First-principles data

Q: What does DFT-HSE06 give for LiAgHgSiSe3Te (P1, No. 1) (remark: without LO-TO splitting)?
A: The highest optical phonon frequency at Γ is 423 1/cm.

Task: estimate the r2SCANh result for GeWO5 (P-1, No. 2) (remark: without LO-TO splitting).
Answer: highest optical phonon frequency at Γ 990 1/cm

Task: estimate the DFT-PBEsol result for LiBaSb (P4/nmm, No. 129) (remark: without LO-TO splitting).
Answer: highest optical phonon frequency at Γ 338 1/cm

Task: estimate the DFT-r2SCAN result for MnCo2In3 (Cmmm, No. 65) (remark: without LO-TO splitting).
Answer: highest optical phonon frequency at Γ 267 1/cm

Q: What does DFT-HSE06 give for Ca2Hg2SiGe (P-6m2) (remark: without LO-TO splitting)?
A: The highest optical phonon frequency at Γ is 266 1/cm.

Q: What does DFT-PBEsol give for ScGaAl2N4 (P2/m, No. 10) (remark: without LO-TO splitting)?
A: The highest optical phonon frequency at Γ is 717 1/cm.

Task: estimate the vdW-DF result for MgGeBi2 (I-42d, No. 122) (remark: without LO-TO splitting).
Answer: highest optical phonon frequency at Γ 226 1/cm

Task: estimate the DFT-HSE06 result for LaBrClI (Pm) (+3.38% shear strain between [100] and [010]) (remark: without LO-TO splitting).
Answer: highest optical phonon frequency at Γ 209 1/cm

Q: What does DFT-PBEsol give for RuCu2Al3 (P-3m1) (remark: without LO-TO splitting)?
A: The highest optical phonon frequency at Γ is 331 1/cm.

When BiF5 (I4/m) is measured, the highest zone-centre phonon is 618 cm⁻¹ (powder, 293 K, infrared spectroscopy).
Task: estimate the r2SCAN+rVV10 result for BiF5 (I4/m, No. 87) (remark: without LO-TO splitting).
Answer: highest optical phonon frequency at Γ 598 1/cm

Q: What does DFT-PBEsol give for Sr2CdO3 (Immm, No. 71) (remark: without LO-TO splitting)?
A: The highest optical phonon frequency at Γ is 397 1/cm.

Q: What does DFT-PBEsol give for Mn6AlGe (P-6m2, No. 187) (remark: not the ground state; without LO-TO splitting)?
A: The highest optical phonon frequency at Γ is 393 1/cm.

Q: What does DFT-r2SCAN give for Cd5OS4 (I-4m2) (remark: without LO-TO splitting)?
A: The highest optical phonon frequency at Γ is 368 1/cm.

Task: estimate the PET-OMat-S (machine-learned potential) result for Cd5Sn3Se8 (R-3m, No. 166) (+3% biaxial strain in (0001), no Poisson relaxation) (remark: without LO-TO splitting).
Answer: highest optical phonon frequency at Γ 130 1/cm

In the lab, ZnIn2Te4 (I-4) shows a highest zone-centre phonon of 171 cm⁻¹ (far-infrared reflectivity).
Task: estimate the r2SCAN+rVV10 result for ZnIn2Te4 (P-42m, No. 111) (remark: without LO-TO splitting).
Answer: highest optical phonon frequency at Γ 183 1/cm

Q: What does PET-OMat-S (machine-learned potential) give for CuZr2Sb3 (P-4m2, No. 115) (remark: without LO-TO splitting)?
A: The highest optical phonon frequency at Γ is 195 1/cm.